DFT results

According to hybrid DFT (HSE06), the (010) face of GaLaSe₂ (space group Pmc2₁) (11.6 Å slab) has a calculated band gap of 0.86 eV. According to hybrid DFT (HSE06), Br₈CdFe₂ (space group C2/m) has a calculated band gap of 2.73 eV. According to hybrid DFT (HSE06), Al2PSb (space group Fdd2) has a calculated band gap of 1.81 eV. At the HSEsol level, Ba₂OS₃Ti (space group Immm) (constrained to the Ba₂HfOS₃ lattice) shows a calculated band gap of 1.72 eV. At the hybrid DFT (HSE06) level, Br₆Fr₂LiPu (space group Fm3̄m) shows a calculated band gap of 3.36 eV. According to r2SCAN+rVV10, EuLu₂Po₄ (space group P2/m) has a calculated band gap of 0.00 eV. At the hybrid DFT (HSE06) level, Na₃O₆Sr₂Tc (space group C2/m) shows a calculated band gap of 1.90 eV. At the hybrid DFT (HSE06) level, C₁₁H₁₄ClN₃O₃S (space group P1̄) shows a calculated band gap of 2.70 eV. At the hybrid DFT (HSE06) level, LaNb₃O₆ (space group P6₃/mcm) shows a calculated band gap of 2.15 eV. At the hybrid DFT (HSE06) level, Y2BiGaS6 (space group P21/m) shows a calculated band gap of 2.78 eV. At the hybrid DFT (HSE06) level, Ag₂K₂NpSe₄ (space group C2/m) shows a calculated band gap of 1.37 eV. According to hybrid DFT (HSE06), Ag₂HfNa₂Se₄ (space group C2/m) has a calculated band gap of 1.12 eV. According to hybrid DFT (HSE06), ordered Zr₀.₅Ti₀.₅O₂ (space group Cmmm) has a calculated band gap of 3.68 eV. In the lab, Zr0.5Ti0.5O2 (alloy, Pbcn) shows a band gap of 3.65 eV (diffuse reflectance at room temperature). At the hybrid DFT (HSE06) level, Ir₄La₉O₂₄Rb (space group I4/m) shows a calculated band gap of 1.34 eV. At the DFT (r2SCAN) level, ordered Mo₀.₅W₀.₅O₃ (space group P4mm) (-2.4% [110] uniaxial strain) shows a calculated band gap of 0.51 eV. At the rev-vdW-DF2 level, the (0001) face of gold (Au) (space group R3̄m) (7.1 Å slab) shows a calculated band gap of 0.00 eV. As measured, bulk Au (Fm-3m) has a band gap of 0 eV (a metal, no gap). According to hybrid DFT (HSE06), CaLi₂S₄Th (space group P2/m) has a calculated band gap of 2.95 eV. At the r2SCAN+D3(BJ)-ATM level, C₄H₉NO₄Se (space group Pc) shows a calculated band gap of 4.20 eV. At the DFT (r2SCAN) level, cesium hexafluorozirconate (Cs₂ZrF₆) (space group P3̄m1) (remark: doubtful: two programs disagree under PBEsol) shows a calculated band gap of 7.70 eV. At the hybrid DFT (HSE06) level, As₃BiSe₆ (space group P2₁/m) shows a calculated band gap of 1.00 eV. At the rVV10 level, ordered GeS₁.₅Se₀.₅ (space group Cm) shows a calculated band gap of 1.13 eV. At the hybrid DFT (HSE06) level, AlSe₃Si (space group P3̄1m) shows a calculated band gap of 2.52 eV. At the hybrid DFT (HSE06) level, Sr2NiHfO6 (space group Fm-3m) shows a calculated band gap of 2.31 eV. According to DFT (PBEsol), LiSrBi (space group P4/nmm) has a calculated band gap of 0.59 eV.